[r2SCAN+rVV10] IrTe3 in P21/c: calculated spin-orbit-corrected direct band-gap energy = 0.49 eV
[r2SCAN+rVV10] La3BiTe3 in R-3: calculated spin-orbit-corrected direct band-gap energy = 0.35 eV
[r2SCAN+rVV10] ordered W0.5Mo0.5SeS in P3m1: calculated spin-orbit-corrected direct band-gap energy = 0.45 eV; vs lab value: W0.5Mo0.5SeS (alloy, P63/mmc): optical gap 1.74 eV (nanostructure, UV-Vis absorbance)
[r2SCAN+rVV10] BaPb2Sn3Te6 in C2/m: calculated spin-orbit-corrected direct band-gap energy = 0.52 eV
[r2SCAN+rVV10] C2H3O3PPb in R-3: calculated spin-orbit-corrected direct band-gap energy = 4.11 eV
[r2SCAN meta-GGA] BaAu2F12 in P-43m: calculated spin-orbit-corrected direct band-gap energy = 1.77 eV
[r2SCAN meta-GGA] Zn2(TeO3)F2 in Pnma: calculated spin-orbit-corrected direct band-gap energy = 4.32 eV
[r2SCAN meta-GGA] LaSnF5 in C2/c: calculated spin-orbit-corrected direct band-gap energy = 4.44 eV
[r2SCAN+rVV10] KNaHgTe2 in I-4m2: calculated spin-orbit-corrected direct band-gap energy = 0.45 eV